crystal; space group; case; functional; remark; result; expt.
orthorhombic intermetallic YZr2; Cmcm; -; r2SCAN; -; "spectral reflectance R(λ) at 450 nm 59 %; spectral reflectance R(λ) at 550 nm 61 %; spectral reflectance R(λ) at 633 nm 60 %; spectral reflectance R(λ) at 650 nm 60 %"; -
orthorhombic intermetallic Ta6Ru5Pd; Immm; -; r2SCAN; -; product of resistivity and electron mean free path along the least favourable axis 11.0 ×10⁻¹⁶ Ω m²; -
monoclinic intermetallic Cu5Au5In2; C2/m; -; r2SCAN; -; "spectral reflectance R(λ) at 450 nm 55 %; spectral reflectance R(λ) at 550 nm 60 %; spectral reflectance R(λ) at 633 nm 73 %; spectral reflectance R(λ) at 650 nm 76 %"; -
orthorhombic Y3O4Br; Cmcm; bromine-on-oxygen antisite defect, 4c position, (x, y, z) = (0, 0.57, 0.25); r²SCAN with HSE06 band edges; further charges may be stable; "ZPL (h⁺ capture at q = 0) 4.82 eV; Franck–Condon relaxation energy on hole trapping by the 0 charge state 1.28 eV; mean energy of the phonons coupled to hole capture by a centre of charge 0 33 meV; Huang–Rhys factor S (lower bound, hole capture, q = 0) 38.7; classical barrier ΔEb for non-radiative hole capture in the 0 charge state 2.44 eV; luminescence band maximum for radiative capture of a hole by the defect with charge 0 3.54 eV"; -
triclinic Cd(C4H3N2Cl)2(SCN)2; P-1; -; r²SCAN+rVV10; -; V/N 14 Å^3/atom; volume = 15.03 Å³/atom (293 K, diffraction)
orthorhombic intermetallic Mg2RhAg2; Cmmm; -; r2SCAN; -; "spectral reflectance R(λ) at 450 nm 56 %; spectral reflectance R(λ) at 550 nm 61 %; spectral reflectance R(λ) at 633 nm 71 %; spectral reflectance R(λ) at 650 nm 71 %"; -
monoclinic mercury zirconium fluoride HgZrF5; P21/c; -; r2SCAN; -; "E_hull 2 meV/atom; cohesive energy per atom 4.78 eV atom⁻¹; mass density 6.26 g cm⁻³; formation enthalpy with spin-orbit coupling -3.270 eV atom⁻¹"; -
tetragonal bismuth gallium telluride BiGa2Te4; I4/m; -; r²SCAN+rVV10; -; "E_hull 82 meV/atom; cohesive energy per atom 2.93 eV atom⁻¹; mass density 6.26 g cm⁻³; formation enthalpy with spin-orbit coupling -0.257 eV atom⁻¹"; -
triclinic C18H26K2N2O4S4; P-1; -; r²SCAN+rVV10 shifted to the HSE06 gap; -; "principal refractive index at 589 nm (51° from b) 1.77; n at 589 nm along the indicatrix axis 31° from the crystallographic c axis 1.80; principal refractive index at 589 nm (28° from a) 1.94"; -
tetragonal Ni5B2P; I4/mcm; -; r2SCAN; -; V/N 9 Å^3/atom; -
tetragonal manganese aluminum antimonide Mn6AlSb; P4/mmm; -; r2SCAN; -; "max. atomic moment 4.04 Bohr magnetons; spontaneous magnetization 0.00 T; magnitude of the spin polarization at the Fermi level 0.00 %"; -
beta-tantalum oxynitride; P21/c; nitrogen self-interstitial; r²SCAN with HSE06 band edges; further charges may be stable; free-to-bound emission linewidth at 300 K (electron capture in charge state 0) 0.59 eV; -
triclinic thallium barium technetium iodide Tl2BaTcI8; P-1; -; r²SCAN+rVV10; -; unsigned on-site spin magnetic moment (Tc, w/ SOC) 2.19 Bohr magnetons; -
cubic gold cadmium antimonide AuCdSb; F-43m; electrons; HSE06 with spin–orbit coupling; -; "900 K Seebeck coefficient when doped to 1e+18 carriers per cubic centimeter 7 μV/K; 900 K Seebeck coefficient when doped to 1e+19 carriers per cubic centimeter 7 μV/K; 900 K Seebeck coefficient when doped to 1e+20 carriers per cubic centimeter 6 μV/K; 900 K Seebeck coefficient when doped to 1e+21 carriers per cubic centimeter 1 μV/K"; -
trigonal intermetallic TiFeZn; P3m1; -; r2SCAN; -; V/N 14 Å^3/atom; -
rhombohedral MoTeS; R3m; -; r²SCAN+rVV10; -; "E_hull 56 meV/atom; cohesive energy per atom 4.45 eV atom⁻¹; mass density 6.65 g cm⁻³; formation enthalpy with spin-orbit coupling -0.587 eV atom⁻¹"; -